Computed values

Task: estimate the r²SCAN result for CoIr (#59).
Answer: sizes of spin moments (with spin-orbit coupling, Co) 2.05 μB, sizes of spin moments (with spin-orbit coupling, Ir) 0.34 μB and net spin moment (with spin-orbit coupling) 2.24 μB per formula unit

Q: What does r2SCAN+rVV10 give for ordered Hf<sub>0.25</sub>Zr<sub>0.75</sub>Bi (#59)?
A: The states at the Fermi level is 0.55 per eV per atom.

Task: estimate the r2SCAN+rVV10 result for BaSr<sub>3</sub>Ni (#107).
Answer: unscreened plasma energy of free electrons 1.65 eV, least unscreened plasma energy over polarisations 1.57 eV, lowest plasmon 5.47 eV, plasmonic quality −ε1/ε2 at 633 nm 0.52, sunlight absorbed by an opaque piece 40 % and daylight through a 10 nm film 42 %

Task: estimate the r2SCAN+rVV10 result for Ag<sub>3</sub>Sn<sub>2</sub>GeTe<sub>6</sub> (#12).
Answer: resistivity times mean free path along worst axis 35.7 ×10⁻¹⁶ Ω m²

Task: estimate the HSE06 with spin–orbit coupling result for the MgTe<sub>0.125</sub>S<sub>0.875</sub>/Ge interface grown on Ge(110).
Answer: hole barrier from the first layer into the second -2.272 eV, theoretical first layer's gap 3.439 eV and theoretical second layer's gap 0.716 eV

Q: What does r2SCAN+rVV10 give for BaAs<sub>2</sub>P (#12)?
A: The rms displacement along one axis at 298 K (Ba) is 0.110 Å, the rms displacement along one axis at 298 K (As) is 0.108 Å and the rms displacement along one axis at 298 K (P) is 0.101 Å.

Task: estimate the r2SCAN+rVV10 with HSE06 band edges result for monolayer PtSSe stacked on monolayer WTeS (remark: this method failed a lab check: barrier for holes).
Answer: hole barrier from the lower sheet into the upper 0.030 eV

Q: What does r²SCAN give for ScNiSb2 (P4/nmm)?
A: The volume is 20.3 Å³/atom.

Task: estimate the r²SCAN result for Bi5CuS8 (C2).
Answer: electrons per atom (filled shells, Bi 6s) 1.9, band centre from the valence band top (filled shells, Bi 6s) -10.85 eV, electrons per atom (filled shells, Bi 6p) 2.2, electrons per atom (filled shells, Cu 3d) 9.7, band centre from the valence band top (filled shells, Cu 3d) -1.54 eV and electrons per atom (filled shells, S 3p) 4.7

Task: estimate the AM05 result for NiAl<sub>2</sub>O<sub>4</sub> (nickel(II) aluminate) (#141).
Answer: density of states within about 0.4 eV of the Fermi level 0.445 states/eV per atom, spin polarisation near the Fermi level -99.84 % and largest spin moment on one atom 1.595 μB

Q: What does PET-OMat-S+D3(BJ) (machine-learned potential) give for LuAgS<sub>2</sub> (#5) (remark: without LO-TO splitting)?
A: The highest zone-center phonon frequency is 302 cm-1.

As measured, TiO2 (I41/amd) has a thermal conductivity of 13.9 W/(m K) (film, 345 nm, in the basal plane, 295 K, beam-offset time-domain thermoreflectance) and a thermal conductivity of 4.3 W/(m K) (film, 345 nm, along c, 295 K, time-domain thermoreflectance).
Q: What does PBEsol give for anatase titanium(IV) oxide (#141) (remark: doubtful: two programs disagree under PBEsol)?
A: The lattice thermal conductivity across the c axis at 300 K is 11.86 W/(m K) and the lattice thermal conductivity along the c axis at 300 K is 6.272 W/(m K).